Calculated properties

| formula | space group | system | theory | result |
|---|---|---|---|---|
| trigonal NaEuMo2O8 | P-3m1, no. 164 | - | r2SCAN | density 4.00 g/cm³; energy above competing phases 85 meV/atom; cohesive energy 5.50 eV/atom |
| cubic NbZn2 | Fd-3m, no. 227 | fixed ZrZn2 cell | PBEsol | electron-phonon coupling constant λ 0.362; electrons' mean free path at 300 K 5.417 nm |
| BaCa2Sb2 | P-3m1 | - | PBEsol | volume 37.6 Å³/atom |
| ZnTe containing 10^20.5 Ag atoms/cm³, grown at 1000 °C and anion richness 1 (0 = anion-poor, 1 = anion-rich) | - | - | VASP (PBEsol with hybrid band edges) | log10 of the holes per cm³ 19.50; log10 of the solubility per cm³ 20.29; supersaturation 0.0339 eV |
| WSe2, doped with 10^20.55 cm⁻³ Ta, grown at 1100 °C with anion share 0.7 | - | - | Our DFT code (r2SCAN) | log10 of the holes per cm³ 20.55; log10 of the solubility per cm³ 21.02; supersaturation -0.316 eV |
| hexagonal YbAgSn | P-6m2, no. 187 | - | the Hubbard-I limit (on PBEsol, with multiplets scaled to measurement) | f ion's valence in the Hubbard-I limit 2 |
| beta-BeO | - | temperature: 300, bands: hse06, carriers: holes, doping: 19 | AMSET (r2SCAN's bands fitted to HSE06's, with spin-orbit coupling) | Seebeck coefficient with 10¹⁹ holes per cm³ at 300 K by AMSET 464 μV/K |
| trigonal In3SnPS3 | P3m1, no. 156 | - | r2SCAN | calculated Kane energy of the transition across the least direct gap 2.70 eV |
| TiHfCN | P4/mmm | -1.6% uniaxial strain along [001] | PBEsol | lowest optical phonon at the zone centre (negative if imaginary) 227.3 cm⁻¹ |
| half-Heusler MgNiBi | - | - | PBEsol | elastic constant C44 36.75 GPa; Poisson's ratio (Hill average) 0.280; longitudinal speed of sound in a polycrystal 3.941 km/s; transverse speed of sound in a polycrystal 2.177 km/s; elastic Debye temperature 267.6 K |
| GaAs, doped with 10^19.3 cm⁻³ Zn, grown at 900 °C with anion share 0.45 and 10^−3 bar of hydrogen, annealed at 350 °C | - | - | VASP (PBEsol) | log10 of the holes per cm³ 19.30; acceptor level 0.0212 eV; log10 of the compensating charge per cm³ 14.22; supersaturation -0.727 eV |
| tetragonal NaInSe2 | I4/mcm, no. 140 | - | PBEsol | lowest optical phonon at the zone centre (negative if imaginary) 57.47 cm⁻¹ |